cubic Zr6Pd16Al7 (Fm-3m); r2SCAN; N(EF): 0.52 per eV per atom
MoAs (Cmcm); HSE06; formation energy from the elements: -0.20 eV/atom
monoclinic zirconium dioxide (P2_1/c), Zr self-interstitial; HSE06 (remark: further charges may be stable); ZPL energy for hole capture by the +3 charge state: 2.92 eV; dFC (hole capture, initial charge state +3): 0.79 eV; emission peak energy for radiative hole capture in charge state +3: 2.12 eV; spectral width of the emission at T = 300 K (h⁺ capture, initial q = +3): 0.60 eV
tetragonal Pu5Ir3 (I4/mcm), Ir-193 Moessbauer spectrometry; r2SCAN; average isomer shift relative to Ir metal: 2.41 mm/s
zinc-blende ZnSe (F-43m), Ru on Zn's site; DD-RSH-CAM; dFC (hole capture, initial charge state -1): 0.30 eV; average phonon energy ⟨ħω⟩ for hole trapping at a defect of charge -1: 25 meV; lower limit on the Huang–Rhys factor for hole capture by a center of charge -1: 12.1; spectral width of the emission at T = 300 K (h⁺ capture, initial q = -1): 0.30 eV
ScZn11Al (C2/m); r2SCAN; Al quadrupolar coupling constant CQ (absolute value): 1.62 MHz; Al NQR frequency ν_NQR (highest line): 0.482 MHz
monoclinic GaZrF5 (P2_1/c); r2SCAN; average volume per atom: 14.3 Å³ per atom
half-Heusler HoAuPb; r2SCAN; absorption cross section per unit volume of a small sphere in water from 400 to 700 nm: 12 μm²/μm³; absorption cross section per unit volume of a small sphere in water from 700 to 1350 nm: 2.0 μm²/μm³
rhombohedral RbAuF6 (R-3); r2SCAN; hole effective mass (harmonic mean over directions): 4.536 m_e
La2AuAg3 (Pmm2), at 3 GPa; LDA; average DOS within approximately ±0.2 eV of the Fermi level: 0.846 states/eV per atom
tetragonal KNaSeO4 (I-4); r2SCAN shifted to the HSE06 gap; n(0): 1.47; ε∞: 2.16; n at 589 nm: 1.48; long-wavelength refractive-index anisotropy: 0.010; birefringence (λ = 589 nm): 0.010; Abbe value: 54
trigonal Hf2Zr2NbS10 (P3m1), substitutional I on the S site (site 4 of 10), 1/30 substitution; r2SCAN+D3(BJ); unit cell dimension a: 3.604 Å; lattice parameter c: 29.72 Å; ⟨d⟩ from the doped site to its 3 NNs: 2.982 Å; change in cell volume per atom: 1.861 %
CuS2 (C2/m); r2SCAN; bulk modulus B0: 80 GPa [measured: CuS2 (Pa-3): bulk modulus = 98.8 GPa (powder, X-ray diffraction to 7 GPa)]
cubic MgTiRhGa (F-43m), temperature: 300 K; r2SCAN; heat-carrier mean free path (median): 22 nm; median speed of heat-carrying phonons: 2.8 km/s; median τ of heat-carrying phonons: 7.2 ps
trigonal Y2Pt3PdAl2 (P3m1), uniaxial strain ∥ [0001]: -1%; PBEsol; average DOS within approximately ±0.2 eV of the Fermi level: 0.527 states/eV per atom; elastic strain energy: 0.760 meV/atom; σ_uniaxial (tensile > 0): -1.396 GPa
tetragonal La2Zn3InAl4 (P-4m2); r2SCAN; partial DOS of La 5d states at EF per eV and La atom: 0.44; partial DOS of La 4f states at EF per eV and La atom: 0.083; partial DOS of Zn 3d states at EF per eV and Zn atom: 0.009; partial DOS of In 5s states at EF per eV and In atom: 0.019; partial DOS of In 5p states at EF per eV and In atom: 0.12; partial DOS of Al 3p states at EF per eV and Al atom: 0.20
tetragonal CsNaPo (P4/nmm); r2SCAN+rVV10 shifted to the HSE06 gap; n(E ⊥ c) at 589 nm: 2.43; refractive index along the c axis at 589 nm: 2.42
orthorhombic CdPbGeO4 (Pmc2_1), under biaxial strain of -0.8% in the (100) plane; HSEsol+SOC; average volume per atom: 13.3 Å³ per atom
monoclinic Ca2ScSbO6 (C2/m), Sb-121 Moessbauer spectrometry; r2SCAN; Sb Mössbauer isomer shift with respect to InSb: 8.64 mm/s; eQV_zz(Sb): 0.45 mm/s; main component Vzz of the EFG tensor at Sb: -1.03 ×10²¹ V/m²; quadrupole asymmetry parameter for antimony: 0.55
CuZnTiO4 (Imma); r2SCAN+U (remark: without LO-TO splitting); ω_max(Γ): 694 cm-1
trigonal FeCo4Mn (P3m1); HSE06; net magnetization: 2.51 μ_B/atom
Y3ScIn2 (Cmmm); r2SCAN; shortest Y–In bond length: 3.17 Å; shortest Y–Sc bond length: 3.26 Å
tetragonal YAgMgF6 (P4_2nm); r2SCAN; energy above the hull (EAH): 92 meV/atom; crystal binding energy relative to isolated atoms: 5.00 eV/atom; mass density: 4.24 g/cc
CaCuPuSe3 (Cmcm); r2SCAN; Cu quadrupolar coupling constant CQ (absolute value): 5.57 MHz; Cu NQR frequency ν_NQR (highest line): 3.08 MHz
anti-CdI2-type dititanium oxide, dilute Cu dopant; r2SCAN (remark: it replaces Ti; with a chemical potential of -0.33 eV for the replaced atom); solution enthalpy referenced to the pure solute element: 1.60 eV
monoclinic Sm2MnTiO6 (P2_1/c), temperature: 300 K; r2SCAN+U; phonon thermal conductivity in the a direction inside one 100 nm grain: 2.6 W/m·K; intragrain lattice thermal conductivity along b for a grain size of 100 nm: 2.5 W/m·K; κL along c in a single 100 nm grain: 2.6 W/m·K
monoclinic Sr2Ti6O13 (C2/m); r2SCAN+U shifted to the HSE06 gap; n(0): 2.50; ε∞: 6.23; n at 589 nm: 2.00; long-wavelength refractive-index anisotropy: 0.451; birefringence (λ = 589 nm): 0.928; photon energy at which the direct absorption coefficient reaches 1 μm⁻¹: 1.46 eV
monoclinic HgZn3Te3S (Cm); HSE06; mass density: 5.997 g/cc; average distance from each atom to its closest neighbor: 2.547 Å; unit cell dimension a: 15.96 Å; lattice parameter b: 4.280 Å; lattice parameter c: 7.437 Å; ∠(a, c) of the conventional cell: 117.8 °
LiCl2F8 (C2/c); HSE06; max abs(m) in F atomic spheres: 0.12 μ_B; max abs(m) in Cl atomic spheres: 0.10 μ_B
hexagonal TlPbGeO3F (P-6m2); HSE06; mass density: 6.439 g/cc; average distance from each atom to its closest neighbor: 2.053 Å; unit cell dimension a: 5.902 Å; lattice parameter c: 4.712 Å; mean Tl-site bond distance (CN = 6): 2.919 Å
rhombohedral Na4Y3BiO8 (R-3m); r2SCAN shifted to the HSE06 gap; n(E ⊥ c) at 589 nm: 2.03; refractive index along the c axis at 589 nm: 1.91
lanthanum phosphide (100) (Fm-3m)/AlGaAs2(100) (P-4m2) [zincblende (110)] junction; r2SCAN+rVV10 with HSE06 band edges; hole barrier from LaP into AlGaAs2: 0.50 eV; electron barrier from AlGaAs2 into LaP: -1.17 eV